compound	symmetry	case	functional	remark	result	measured
PdPtSi	Pnma	-	r²SCAN	-	4d orbital population per Pd atom (occupied states) 9.3; normalized first moment of the occupied Pd 4d projected density of states about E_F -3.39 eV; 5d orbital population per Pt atom (occupied states) 9.0; normalized first moment of the occupied Pt 5d projected density of states about E_F -4.52 eV; 3p orbital population per Si atom (occupied states) 2.8; normalized first moment of the occupied Si 3p projected density of states about E_F -5.08 eV	-
1T-titanium(IV) telluride	-	-	r²SCAN+rVV10	-	orientation-averaged linear expansion coefficient α(300 K) 16.7 ppm/K; direction-averaged linear thermal expansivity at 300 K from a full quasi-harmonic calculation 19.2 ppm/K; thermal expansivity due to electrons -0.1 ppm/K; average Gruneisen parameter at 300 K 0.93; thermal pressure coefficient at 300 K 1.4 MPa/K; zero-point lattice expansion ΔV/V 0.46 % of volume	-
LiNiOF2	P2_1/c	-	r²SCAN+U shifted to the HSE06 gap	-	refractive index extrapolated to infinite wavelength 1.63; high-frequency dielectric constant 2.66; refractive index n (λ = 589 nm) 1.65; long-wavelength refractive-index anisotropy 0.098; double refraction for 589 nm light 0.108; reciprocal dispersive power 43	-
Na2AgTiF8	Cmmm	-	HSE	-	computed min. direct gap 3.05 eV	-
La2PdPt4Sb3	P-4m2	-	r²SCAN	-	CIELAB lightness L* 75; a* (CIELAB colour) -3; b* 7; CIELAB chroma C* 8	-
Ag2CdO4	I4_1/a	-	r²SCAN	-	average self-force constant of Ag 400 N/m; average self-force constant of Cd 93 N/m; average self-force constant of O 192 N/m	-
divanadium pentoxide (V2O5)	C2/c	lattice fixed to that of Ta2O5	r²SCAN	-	computed direct band gap 1.832 eV	unstrained V2O5 (Pmmn): smallest direct gap = 2.3 eV (powder, diffuse reflectance)
CuRhSnS4	Imma	-	r²SCAN + spin-orbit coupling	The undoped crystal's own electrons and holes change the coefficient by 10 μV/K or more up to 10¹⁸ per cm³ at 600 K and up to 10¹⁹ at 900 K, and the second set's often at heavier doping and lower temperature too. Those values, of which some even have their sign reversed, hang on the gap, and on giving electrons and holes the same relaxation time. r2SCAN usually makes a gap too narrow. HSE06 gives these bands a gap of 1.55 eV	conductivity-to-relaxation-time ratio (undoped, a direction, 600 K) 0.0039 ×10¹⁸ per Ω m s; conductivity-to-relaxation-time ratio (undoped, a direction, 900 K) 0.11 ×10¹⁸ per Ω m s; intrinsic electrical conductivity in the b direction divided by the relaxation time at 600 K 0.0031 ×10¹⁸ per Ω m s; intrinsic electrical conductivity in the b direction divided by the relaxation time at 900 K 0.10 ×10¹⁸ per Ω m s; undoped electrical conductivity over relaxation time along the c axis at 600 K 0.0028 ×10¹⁸ per Ω m s; undoped electrical conductivity over relaxation time along the c axis at 900 K 0.092 ×10¹⁸ per Ω m s	-
DySI	Pmmn	-	r²SCAN+rVV10	-	principal EFG component V_zz at the S site -0.40 ×10²¹ V/m²; EFG asymmetry parameter η at the S site 0.93; S quadrupolar coupling magnitude 0.665 MHz; highest S NQR frequency 0.377 MHz; principal EFG component V_zz at the I site -11.0 ×10²¹ V/m²; EFG asymmetry parameter η at the I site 0.18	-
ML GeSe in contact with ZrTe2	-	-	r²SCAN+rVV10	-	work per unit area to rigidly separate the interface 0.313 J m⁻²; sheet-to-surface distance 3.404 Å; work function Φ of the contact 5.024 eV; change in vacuum level upon adsorption of the 2D material -0.077 eV	-
4H-carborundum	-	ruthenium substitutional on carbon (Ru_C), Wyckoff position 2a (0, 0, 0.19)	HSE	-	(-1/-2) thermodynamic transition level above the valence band edge 2.92 eV; (-1/-2) thermodynamic transition level below the conduction band edge 0.23 eV	-
Ag2TcF6	P4_2/mnm	-	r²SCAN shifted to the HSE06 gap	-	refractive index extrapolated to infinite wavelength 1.67; high-frequency dielectric constant 2.78; refractive index n (λ = 589 nm) 1.70; long-wavelength refractive-index anisotropy 0.012; double refraction for 589 nm light 0.011; reciprocal dispersive power 28	-
MnTe2	R-3m	-0.8% biaxial strain in the (0001) plane	rev-vdW-DF2	-	net magnetization 0.91 μB per atom	-
Au2NiIn	I4/mmm	on the lattice of Au2AgIn	GGA-PBEsol	-	N(E) within ~0.2 eV of E_F 0.558 states/eV per atom; average v_F 7.056 10⁵ m/s; largest on-site spin moment 0.000 μB; free-carrier plasma energy averaged over all directions 6.632 eV; ω_p (basal plane) 6.599 eV; ħω_p,c 6.699 eV	-
KGaH2	Cmcm	-	r²SCAN + spin-orbit coupling	-	undoped thermopower S at 900 K with relaxation time inversely proportional to the DOS -736 μV K⁻¹	-
Ba2CaF6	Immm	(110) surface, ending in F over 2 F	r²SCAN	-	direction-averaged surface stress (tensile positive) 1.1 N/m	-
Gd3(BO3)S3	P-1	-	r²SCAN and PBEsol	-	high-frequency dielectric constant 6.49; lattice contribution to the static dielectric constant 10.2; index of refraction 2.55; birefringence Δn 0.088; reflectance in the transparent region below the gap 0.190; optical polarizability 26.2 Å³ per formula unit	-
La4Y5Sc2	C2/m	-	r²SCAN	-	3d orbital population per Sc atom (occupied states) 1.6; normalized first moment of the occupied Sc 3d projected density of states about E_F -0.80 eV	-
NaNbRhIn	F-43m	-	r²SCAN+SOC	doubtful	harmonic mean of the directional hole effective masses 0.366 m_0	-
V9Mo	C2/m	-	r²SCAN	metallic, and in good metals electrons carry most of the heat	θ_D 396 K; minimum lattice thermal conductivity 1.1 W m⁻¹ K⁻¹	-
KZnAsSe3	P2_1/m	-	HSE	-	computed min. direct gap 2.11 eV; computed band-gap energy (incl. SOC) 1.75 eV	-
InTi5	P-6m2	at 10 GPa	MACE-MPA-0 (machine-learned potential)	-	cell volume per atom 17.0 Å^3/atom	-
Pt2SnO6	C2/m	600 K	r²SCAN+rVV10	-	50% quantile of the κ_L-weighted phonon frequency distribution 105 cm-1; 90% quantile of the κ_L-weighted phonon frequency distribution 218 cm-1	-
CaPd3V4O12	R-3	-	r²SCAN+U	-	net magnetization 0.20 μB per atom	-
beta-trisilicon tetranitride	-	germanium–phosphorus complex (Ge_Si–P_Si)	HSE	Ge_Si–P_Si(-3) has rearranged away from the named sites; some electrons of Ge_Si–P_Si(-3) may be the host's own; Ge_Si–P_Si(-5) has rearranged away from the named sites; some electrons of Ge_Si–P_Si(-5) may be the host's own; Ge_Si–P_Si(-5) may not be converged	(-3/-5) thermodynamic transition level above the valence band edge 5.58 eV; (-3/-5) thermodynamic transition level below the conduction band edge 0.20 eV	-
CaAu6Zn6	P6/mmm	neutral vacant zinc site (Vac_Zn), 39 atoms per supercell	r²SCAN	-	N(E) within ~0.4 eV of E_F 0.323 states/eV per atom	-
Pd3Ag	Pmm2	-	r²SCAN	-	plasma frequency ω_p 4.90 eV; rms band velocity at the Fermi level 3.38 ×10⁵ m/s; resistivity–mean free path product (ρλ) 8.47 ×10⁻¹⁶ Ω m²; minimum unscreened plasma frequency 3.50 eV; maximum plasma frequency 6.07 eV; figure of merit ρλ along the optimal transport axis 5.58 ×10⁻¹⁶ Ω m²	-
Ti3NbN4(10-12) slab	P6_3/mmc	-	r²SCAN	-	surface energy γ 2.03 J m⁻²	-
Sc4ZrNi2Bi	Fmmm	-	DFT-LDA	-	N(E) within ~0.4 eV of E_F 1.131 states/eV per atom	-
HfPtSi	F-43m	-	HSE	-	computed E_gap 1.69 eV	-
Na3Np3GeS8	R-3m	-	r²SCAN	-	in-plane (ab) electron effective mass 3.2 m_0; effective mass of electrons along the crystallographic c axis 34 m_0	-
In3VO6(21-31) slab	R-3	-	r²SCAN	-	surface energy γ 1.14 J m⁻²	-